DFT results

r2SCAN predicts that Ba2NbO3N (Cmcm, No. 63) has an elastic shear modulus of 56.3 GPa, a Young's modulus of 145 GPa, a Poisson's ratio σ of 0.29, a ρ of 6.23 g/cc, a bulk modulus (K) of 113 GPa and a universal anisotropy index A^U of 0.45.
r2SCAN+rVV10 gives barium phosphide (BaP3) (P21/c, No. 14) an elastic shear modulus of 26.6 GPa, a Young's modulus of 66.8 GPa, a Poisson's ratio σ of 0.25, a ρ of 3.83 g/cc, a bulk modulus (K) of 44.6 GPa and a universal anisotropy index A^U of 0.58.
r2SCAN predicts that intermetallic CrNiAl12 (Amm2, No. 38) has an elastic shear modulus of 54.3 GPa, a Young's modulus of 139 GPa, a Poisson's ratio σ of 0.28, a ρ of 3.41 g/cc, a bulk modulus (K) of 104 GPa and a universal anisotropy index A^U of 0.52.
r2SCAN+rVV10 predicts that C11H20N2O4 (P-1, No. 2) has an elastic shear modulus of 8.3 GPa, a Young's modulus of 20.9 GPa, a Poisson's ratio σ of 0.26, a ρ of 1.50 g/cc, a bulk modulus (K) of 14.7 GPa and a universal anisotropy index A^U of 0.42.
r2SCAN gives ZnGa4As4S (R3m, No. 160) an elastic shear modulus of 45 GPa and a Young's modulus of 112 GPa.
r2SCAN predicts that intermetallic Mg4PtSn (C2/c, No. 15) has an elastic shear modulus of 14.9 GPa, a Young's modulus of 39.7 GPa, a Poisson's ratio σ of 0.33, a ρ of 5.20 g/cc, a bulk modulus (K) of 32.7 GPa and a universal anisotropy index A^U of 4.5.
r2SCAN gives nickel titanium telluride (NiTi2Te6) (P-3m1, No. 164) an elastic shear modulus of 17 GPa and a Young's modulus of 42 GPa.
r2SCAN+U gives zinc iron tin oxide (ZnFeSn2O6) (P1, No. 1) an elastic shear modulus of 51.4 GPa, a Young's modulus of 139 GPa, a Poisson's ratio σ of 0.36, a ρ of 6.51 g/cc, a bulk modulus (K) of 152 GPa and a universal anisotropy index A^U of 1.7.
r2SCAN predicts that Si5O9Te (P21, No. 4) has an elastic shear modulus of 35 GPa and a Young's modulus of 66 GPa.
r2SCAN predicts that magnesium palladium iridium oxide (MgPdIr2O6) (Cmmm, No. 65) has an elastic shear modulus of 62.1 GPa, a Young's modulus of 170 GPa, a Poisson's ratio σ of 0.36, a ρ of 9.09 g/cc, a bulk modulus (K) of 208 GPa and a universal anisotropy index A^U of 2.7.
r2SCAN predicts that Be16BC7 (R-3m, No. 166) has an elastic shear modulus of 221 GPa and a Young's modulus of 484 GPa.
r2SCAN gives ordered AlAs0.5P0.5 (P-4m2, No. 115) an elastic shear modulus of 48 GPa and a Young's modulus of 121 GPa.
r2SCAN+rVV10 predicts that Sb8Te3 (R-3m, No. 166) has an elastic shear modulus of 24 GPa and a Young's modulus of 58 GPa.
r2SCAN predicts that rock-salt ScSe (Fm-3m) has an elastic shear modulus of 44.6 GPa, a Young's modulus of 115 GPa, a Poisson's ratio σ of 0.28, a ρ of 5.06 g/cc, a bulk modulus (K) of 88.6 GPa and a universal anisotropy index A^U of 2.2.
r2SCAN predicts that silver iridium fluoride (Ag3IrF6) (P21/c, No. 14) has an elastic shear modulus of 5.4 GPa, a Young's modulus of 15.6 GPa, a Poisson's ratio σ of 0.45, a ρ of 7.33 g/cc, a bulk modulus (K) of 46.8 GPa and a universal anisotropy index A^U of 4.1.
r2SCAN gives C15 ZrZn2 an elastic shear modulus of 73.0 GPa, a Young's modulus of 180 GPa, a Poisson's ratio σ of 0.24, a ρ of 7.42 g/cc, a bulk modulus (K) of 113 GPa and a universal anisotropy index A^U of 0.01. In experiments on ZrZn2 (Fd-3m), the density is 7.16 g/cm³ (cubic).
r2SCAN predicts that TiNbSi2As2 (P4mm, No. 99) has an elastic shear modulus of 102 GPa, a Young's modulus of 250 GPa, a Poisson's ratio σ of 0.22, a ρ of 6.02 g/cc, a bulk modulus (K) of 148 GPa and a universal anisotropy index A^U of 0.22.
r2SCAN predicts that Sc2Se2S (C2/m) has an elastic shear modulus of 33.1 GPa, a Young's modulus of 82.5 GPa, a Poisson's ratio σ of 0.25, a ρ of 3.92 g/cc, a bulk modulus (K) of 51.4 GPa and a universal anisotropy index A^U of 0.59.
r2SCAN gives intermetallic ScBe5 (P6/mmm, No. 191) an elastic shear modulus of 111 GPa, a Young's modulus of 250 GPa, a Poisson's ratio σ of 0.12, a ρ of 2.39 g/cc, a bulk modulus (K) of 111 GPa and a universal anisotropy index A^U of 0.26. In experiments on it, the density is 2.381 g/cm³ (X-ray density).
r2SCAN predicts that WPd2Ag (P4/mmm) has an elastic shear modulus of 72.0 GPa, a Young's modulus of 191 GPa, a Poisson's ratio σ of 0.33, a ρ of 13.5 g/cc, a bulk modulus (K) of 182 GPa and a universal anisotropy index A^U of 0.92.
r2SCAN gives Sr2SnS3F2 (Pnma, No. 62) an elastic shear modulus of 28.9 GPa, a Young's modulus of 72.7 GPa, a Poisson's ratio σ of 0.26, a ρ of 4.22 g/cc, a bulk modulus (K) of 49.7 GPa and a universal anisotropy index A^U of 0.17.
r2SCAN predicts that scandium hafnium zirconium nitride (Sc4Hf3ZrN8) (R-3m, No. 166) has an elastic shear modulus of 182 GPa, a Young's modulus of 437 GPa, a Poisson's ratio σ of 0.20, a ρ of 8.27 g/cc, a bulk modulus (K) of 242 GPa and a universal anisotropy index A^U of 0.01.
r2SCAN gives strontium germanide (Sr2Ge) (Fm-3m, No. 225) an elastic shear modulus of 19 GPa and a Young's modulus of 48 GPa.
r2SCAN gives Gd2CI (P63/mmc, No. 194) an elastic shear modulus of 44.8 GPa, a Young's modulus of 110 GPa, a Poisson's ratio σ of 0.23, a ρ of 7.98 g/cc, a bulk modulus (K) of 66.4 GPa and a universal anisotropy index A^U of 0.05.
r2SCAN+rVV10 gives sodium tin telluride (NaSn4Te5) (Immm, No. 71) an elastic shear modulus of 20 GPa and a Young's modulus of 52 GPa.
r2SCAN+rVV10 gives magnesium mercury zinc selenide (Mg2HgZn2Se5) (I-4m2, No. 119) an elastic shear modulus of 20 GPa and a Young's modulus of 53 GPa.
r2SCAN gives intermetallic ZrGaAl2 (I4/mmm, No. 139) an elastic shear modulus of 87 GPa and a Young's modulus of 207 GPa.
r2SCAN predicts that RbZn13 (Fm-3c) has an elastic shear modulus of 59 GPa and a Young's modulus of 140 GPa.
r2SCAN predicts that potassium fluoride (KF) (P63/mmc, No. 194) has an elastic shear modulus of 17 GPa and a Young's modulus of 44 GPa. When KF (Fm-3m) is measured, the shear modulus is 16.7 GPa (isotropic average of measured elastic constants). When KF (NaCl structure, Fm-3m) is measured, the Young's modulus is 42.58 GPa (polycrystal, 298 K, Voigt-Reuss-Hill average of single-crystal constants, from single-crystal elastic constants).
r2SCAN gives intermetallic Fe5RhAl6 (Cmmm, No. 65) an elastic shear modulus of 89.8 GPa, a Young's modulus of 224 GPa, a Poisson's ratio σ of 0.25, a ρ of 5.94 g/cc, a bulk modulus (K) of 147 GPa and a universal anisotropy index A^U of 0.45.
r2SCAN predicts that intermetallic CaCoGa5 (P4/mmm, No. 123) has an elastic shear modulus of 54.4 GPa, a Young's modulus of 132 GPa, a Poisson's ratio σ of 0.22, a ρ of 6.22 g/cc, a bulk modulus (K) of 77.6 GPa and a universal anisotropy index A^U of 0.08.
r2SCAN+U predicts that barium gallium chromium oxide (BaGaCr2O8) (P-3, No. 147) has an elastic shear modulus of 33.4 GPa, a Young's modulus of 77.5 GPa, a Poisson's ratio σ of 0.16, a ρ of 4.30 g/cc, a bulk modulus (K) of 36.7 GPa and a universal anisotropy index A^U of 0.48.